Computed values

Ag2CaGeS4 (I222) by vdW-DF-C09 -> hole effective mass (harmonic mean over directions) 0.408 mₑ
BiFe2O (I4_1/amd) by r2SCAN -> modulus of rigidity (G) 26 GPa, E 71 GPa
4H-SnS2 (P6_3mc) by GW (G0W0 from r²SCAN) -> calculated smallest direct gap 2.63 eV, quasi-particle pole strength at the valence band top 0.75, quasiparticle renormalization factor Z at the CBM 0.79, calculated SOC-corrected band gap 2.39 eV, calculated min. direct gap (incl. SOC) 2.63 eV; vs observed: band gap = 2.22 eV (4-layer polytype, optical absorption); SnS2 (CdI2 type, P-3m1): smallest direct gap = 2.88 eV (single crystal, forbidden direct transitions, optical absorption)
Ga7BN8 (Cm), XPS B 1s signal by HSE06 -> EB referred to the valence-band maximum (VBM) 189.04 eV
MnTaO4 (P-1) by HSE06 -> calculated smallest direct gap 3.03 eV
La2CaTe4 (I-42d) by r²SCAN with spin–orbit coupling -> undoped Seebeck coefficient at 900 K in the density-of-states scattering model 164 μV K⁻¹
CdPb4S3Se2 (I4/mmm), ε_[001] = +2.4%, uniaxial by GW (G0W0 from r²SCAN) -> calculated band gap 0.9 eV
Pt2HfCa (P4/mmm) by AM05 -> density of states within about 0.2 eV of the Fermi energy 0.522 states/eV per atom, mean Fermi speed 5.684 10⁵ m/s
In4PtPdSr2 (Amm2) by r2SCAN -> Pd 4d PDOS per atom integrated over occupied states 9.4, occupied Pd 4d band centre relative to EF -3.20 eV, Pt 5d PDOS per atom integrated over occupied states 9.2, occupied Pt 5d band centre relative to EF -3.23 eV, In 5s PDOS per atom integrated over occupied states 1.3, occupied In 5s band centre relative to EF -5.63 eV
InYLa3 (Cmcm) by r2SCAN -> plasma energy ħω_p 3.22 eV, rms electron group velocity at EF 3.04 ×10⁵ m/s, electrical resistivity times electron MFP 15.6 ×10⁻¹⁶ Ω m², ωp,min 2.82 eV, maximum plasma frequency 3.70 eV, product of resistivity and electron mean free path along the most favourable axis 11.8 ×10⁻¹⁶ Ω m²
NiSe2O5 (C2/c) by r²SCAN+U -> density-of-states mass of conduction electrons 8.6 mₑ, effective density of states in the conduction band at 300 K 6.3e+20 cm⁻³, ΔE to next CB (same spin) 0.00 eV, hole effective mass 2.8 mₑ, mdh* 4.4 mₑ, VB effective density of states at 300 K 2.3e+20 cm⁻³
Pd2Fe3 (I4/mmm) by r2SCAN -> V/N 13 Å³/atom
Ag3Te2 (P-3m1) by PET-OMAD-S (machine-learned potential) -> V/N 24 Å³/atom
PuMgRbSe3 (Cmcm) by r²SCAN+rVV10 shifted to the HSE06 gap -> calculated absorption onset energy minus bandgap 0.16 eV, energy at which direct absorption first reaches 10 per micrometre 3.99 eV, optical absorption coefficient for vertical transitions at a wavelength of 589 nm 0.00 per μm, ideal solar conversion efficiency of a 0.5 micron thick PV cell without phonon-assisted absorption 3.6 %
Pt2B (P6_3/mmc) by r²SCANh -> formation energy per atom -0.2 eV per atom
FeY6I10 (P-1) by r²SCAN+rVV10 -> calculated smallest direct gap 0.33 eV, calculated SOC-corrected band gap 0.26 eV
BaSc2F8 (C2/m) by r2SCAN -> C46 -6.6 GPa
AlLi3N2 (Ia-3), Mg dopant on an Al site by r²SCAN with HSE06 band edges (remark: further charges may be stable) -> unpaired electron count at charge 0 1, unpaired electron count at charge -1 0.00
ScMnF7 (P2_1) by r²SCAN+U -> separation of the two highest valence bands in the VBM spin channel 0.18 eV
PrSb5O12 (R-3m) by r2SCAN -> mean atoms-in-molecules (AIM) basin volume for Pr 16.2 Å^3, mean atoms-in-molecules (AIM) basin volume for Sb 14.1 Å^3, mean atoms-in-molecules (AIM) basin volume for O 13.8 Å^3
Fm-3m HoTe(100) on Pm-3m BaZrO3(100), fit 2 by r²SCAN+rVV10 -> shortest film–substrate distance 2.23 angstrom, interface dipole Δ 1.15 eV
CoPd4Pt5 (P4/mmm) by r2SCAN -> modulus of rigidity (G) 70.3 GPa, E 191 GPa, Poisson's ratio σ 0.36, crystal density 16.5 g/cm^3, bulk modulus −V(∂P/∂V) 224 GPa, elastic anisotropy index Aᵁ 0.78
Pd3B on top of H-terminated diamond(110) by r2SCAN -> interfacial energy γ 0.53 J/m²
Rh5Y (P6/mmm), (10-11) slab, terminated by a half layer of Rh over Rh and YRh2 by r2SCAN -> average surface stress (fxx + fyy)/2 (positive in tension) 1.7 N/m